Simulation summary

| Crystal | Space group | System | Functional | Result | measured |
|---|---|---|---|---|---|
| Cl12HTi6 | R-3 | - | r2SCAN+rVV10 | mass per unit volume 3.19 g/cm3; energy above the convex hull of competing phases 18 meV per atom; cohesion energy 4.29 eV/atom | - |
| antifluorite rubidium sulfide | Fm-3m | -1.6% isotropic strain within the (001) plane | PBE+D3(BJ) | average volume per atom 37.4 A^3/atom | unstrained Rb2S (Fm-3m): volume 37.31 Å³/atom (diffraction) |
| Cu2K2Te4Zr | P42/nnm | - | r²SCAN | total magnetic moment per atom 0.00 μB per atom | - |
| B2 RuZr | - | - | r²SCAN | total EPC strength λ 0.158; 300 K electron mean free path 35.26 nm | - |
| F6Hg3Sn | Pa-3 | - | HSE06 | calculated minimum direct band gap 2.99 eV | - |
| aluminum antimonide | - | - | DD-r2SCANH with spin-orbit coupling | minimum direct energy gap less the fundamental gap with the dielectric-dependent hybrid DD-r²SCANH 0.56 eV | - |
| AgLaO2 | I41/amd | - | r²SCAN | electron density-of-states effective mass 0.36 mₑ; lightest principal electron mass 0.36 mₑ; heaviest principal electron mass 0.38 mₑ; energy separation to the next conduction band at the CBM 3.18 eV; m*_DOS,h 6.61 mₑ; m_h* along the lightest direction 1.65 mₑ | - |
| InLiO8Rh4 | F-43m | - | DD-r2SCANH with spin-orbit coupling | calculated energy band gap 2.28 eV | - |
| CdHgS2 | P3m1 | at 4 gigapascals | PBE0 | calculated energy band gap 2.05 eV | - |
| zircon-type hafnium silicate | - | - | PBEsol | elastic stiffness coefficient c13 152.9 GPa; elastic stiffness coefficient c33 491.8 GPa; elastic stiffness coefficient c44 112.2 GPa; ν_VRH 0.296; polycrystalline longitudinal sound velocity 7.394 km s⁻¹; isotropic aggregate V_S 3.982 km s⁻¹ | - |
| Al6P8SiY | P3m1 | - | a learned potential, quasi-harmonic to first order, on a structure that the potential relaxed and DFT didn't | α_c (300 K, MLIP) 3.4 10⁻⁶/K | - |
| ClFHRb | Ima2 | - | PBEsol | calculated energy band gap 5.07 eV | - |
| Bi2SSeTe | R3m | sheet, 1 layer | PBE+D3(BJ) | energy of cleavage 0.40 J/m2 | - |
| H2Li2NaP | Pmc21 | - | r2SCAN+rVV10 | pressure derivative of the average refractive index (dn/dP) 20.67 10⁻³ per GPa; maximum stress-optic coefficient 19.41 per TPa; max. AOFM for longitudinal acoustic waves 18.1 10⁻¹⁵ s³/kg; max. Brillouin FOM (n⁷p²/ρv) 1226 10⁻⁹ m² s/kg | - |
| CsFeP2Zn | I-4m2 | - | r²SCAN | calculated minimum direct band gap 0.71 eV | - |
| Pt | Fm-3m | +1.2% biaxial strain in the (001) plane | LDA | bulk resistivity × MFP, basal plane 3.490 10⁻¹⁶ Ω m²; out-of-plane (c-axis) ρλ product 3.367 10⁻¹⁶ Ω m²; E(ε) − E(0) 3.512 meV per atom; average of the two in-plane principal stresses (tension taken as positive) 3.035 GPa | - |
| SnO | Pmn21 | sheet, 4 layers | r2SCAN+rVV10 | energy of cleavage 0.38 J/m2 | - |
| Cd3FeO16S4 | Pm | - | PBEsol | mass per unit volume 4.47 g/cm3 | - |
| tungsten diselenide | P63/mmc | carriers: holes | a calculation of masses (PBEsol's bands fitted to HSE06's, with spin-orbit coupling) | assured hole Fermi surface complexity factor (HSE06) 1; minimum vertical separation between the two highest valence bands near the VBM (HSE06) 0.63 eV | - |
| CoNi2S4 | Imma | - | r²SCAN | mass per unit volume 4.96 g/cm3; energy above the convex hull of competing phases -7 meV per atom; cohesion energy 4.22 eV/atom; D(E_F) 0.44 per eV per atom | - |
| CrF5Ti | C2/c | - | r2SCAN+U+rVV10 | mass per unit volume 3.46 g/cm3; energy above the convex hull of competing phases 24 meV per atom | - |
| PtRh3 | P-6m2 | - | PBE | average volume per atom 14.5 A^3/atom | - |
| gold(I) sulfide | Pn-3m | +2% isotropic strain within the (001) plane | MACE-MPA-0 (machine-learned potential) | average volume per atom 25.1 A^3/atom | unstrained Au2S (Pn-3m): volume 21.09 Å³/atom (diffraction) |
| IrSi3Th2 | P6/mmm | - | r²SCAN | average volume per atom 20.7 A^3/atom | - |